Calculated properties

InGaSeS in P-3m1 / r2SCAN with spin–orbit coupling / spin splitting of the valence band: 0.00 meV / valence-band spin-splitting coefficient α: 0.00 eV Å / conduction band spin-splitting energy: 0.00 meV / linear spin-splitting coefficient of the conduction band: 0.00 eV Å
CrGdOS2 in C2/m, monoclinic / r²SCAN / average volume per atom: 16.2 Å³/atom
Au2MnPd2 in C2/m, monoclinic, double counting: fixed, bands: r2scan, kelvin: 600 / r2SCAN+DMFT at 600 K with a fixed double counting, paramagnetic / paramagnetic DMFT band gap: 0.0 eV / max. long-lived local moment mz (DMFT, PM phase): 4.05 μB / largest equal-time local moment along one axis in DMFT: 4.14 μB
Cu2MnO4 in I4_1/amd, tetragonal / r2SCAN with spin–orbit coupling / MAE density: -0.51 MJ/m³ / magneto-crystalline anisotropy energy E_MCA: -0.25 meV per magnetic atom
CuGa2Sc2 in C2/m, monoclinic / r²SCAN / interband ε2 at 3 eV: 9.7 / interband ε2 at 5 eV: 11
BiTeS2 in C2 / PET-OMat-S+D3(BJ) (machine-learned potential) / average volume per atom: 28.2 Å³/atom
Pb3(AsO4)2 in P21/c / r²SCAN / mean Pb on-site force constant: 90 N/m / mean As on-site force constant: 746 N/m / mean O on-site force constant: 221 N/m
OSZn2 in I-42d, tetragonal / PBEsol / ΔHf: -1.09 eV per atom
OSb2Sr4 in P2_1/m, monoclinic / r2SCAN+rVV10 / ΔHf: -1.74 eV per atom
FePd9Te2 in P4/mmm, tetragonal / r2SCAN with spin–orbit coupling / MAE density: -0.29 MJ/m³ / magneto-crystalline anisotropy energy E_MCA: -0.34 meV per magnetic atom
orthorhombic calcium titanium oxide / r²SCAN / dω/dP of the highest-frequency phonon: 5.3 cm-1/GPa / Grueneisen coefficient of the highest-lying vibrational mode: 1.24 / lowest mode Grüneisen parameter γi, excluding modes below 50 cm-1: 0.72 / modulus of volume elasticity: 191 GPa [expt.: bulk modulus = 181 GPa (orthorhombic perovskite, 300 K, high-pressure XRD equation of state)]
Ba4O10Zr3 in I4/mmm, tetragonal, potassium atom occupying a barium lattice site (K_Ba), crystallographic site 4e, x/a = 0, y/b = 0, z/c = 0.3 / r2SCAN with HSE06 band edges / unpaired electron count at charge +1: 0.00 / unpaired electron count at charge 0: 1 / unpaired electron count at charge -1: 0.00
In2N5Sc2Y in R3m, rhombohedral, +0.5% uniaxial strain parallel to [0001] / PBEsol / effective mass of electrons: 0.35 m_0
RbCaF3(100) on CdZnTe2(001) [zincblende (100)] / r2SCAN+rVV10 / ideal work of separation (W_sep): 0.51 J m-2 / closest atomic contact across the interface: 2.01 Å / interfacial dipole energy: -1.49 eV
Tl2ZnSnS4 in I-42m / r2SCAN+rVV10 / average QTAIM charge of Tl: 0.63 e / average QTAIM charge of Zn: 0.94 e / average QTAIM charge of Sn: 1.57 e / average QTAIM charge of S: -0.94 e
Y2AgAuO4 in P-6m2, at 600 K / r²SCAN / cutoff frequency for 50% of the phonon heat transport in 100 nm grains: 79 1/cm / cutoff frequency for 90% of the phonon heat transport in 100 nm grains: 228 1/cm